Task: estimate the HSE06 result for Ti4RuPtSi4 (C2/m).
Answer: V/N 14.7 A^3/atom

Task: estimate the MACE-MPA-0 (machine-learned potential) result for Ba2IrZnSe6 (Fm-3m, no. 225).
Answer: V/N 26.5 A^3/atom

Task: estimate the r2SCAN+rVV10 result for CsKPaCl6 (P-31c).
Answer: V/N 34.6 A^3/atom

Task: estimate the HSE06+D3(BJ) result for tetragonal bismuth oxybromide.
Answer: V/N 20.0 A^3/atom
In the lab, it shows a volume of 20.64 Å³/atom (diffraction).

Q: What does r2SCAN+rVV10 give for C6H10F6N2Si (P2/c, no. 13)?
A: The V/N is 9.0 A^3/atom.
Experiment gives it a volume of 9.40 Å³/atom (100 K, diffraction).

Task: estimate the HSE06 result for Ba2ScSbO6 (Fm-3m).
Answer: V/N 13.8 A^3/atom

Task: estimate the HSEsol result for ordered Ge0.5Si4.5C (Pmm2, no. 25) (+1.6% uniaxial strain along [100]).
Answer: V/N 16.4 A^3/atom

Q: What does PBEsol give for NdCoSi3 (I4mm, no. 107)?
A: The V/N is 15.6 A^3/atom.